DFT results

## monoclinic AlSbI6 (space group C2/m, #12)
r2SCAN+D4 results
formation enthalpy: -0.56 eV/atom

## trigonal Na2PdH6 (space group P-3m1, #164)
DFT (r2SCAN) results
formation enthalpy: -0.19 eV/atom

## tetragonal InAl2P2N (space group I-4m2, #119)
PET-OMAD-S (machine-learned potential) results
formation enthalpy: -0.47 eV/atom

## Ni3Sn-type Ni3Zr
PET-OMat-S (machine-learned potential) results
formation enthalpy: -0.47 eV/atom

## fluorite-type PtGa2 (space group Fm-3m, #225)
DFT (PBE) results
formation enthalpy: -0.59 eV/atom

## tetragonal K2AlHF4 (space group P4/mmm, #123)
DFT (r2SCAN) results
formation enthalpy: -2.87 eV/atom

## CaTaN2 (space group Fd-3m)
DFT (r2SCAN) results
formation enthalpy: -1.42 eV/atom
experiment: CaTaN2 (R-3m): formation enthalpy -643.7 kJ/mol (powder, high-temperature oxide melt drop solution calorimetry)

## monoclinic Cd(OCN)2 (space group C2/m, #12)
r2SCAN+rVV10 results
formation enthalpy: -0.60 eV/atom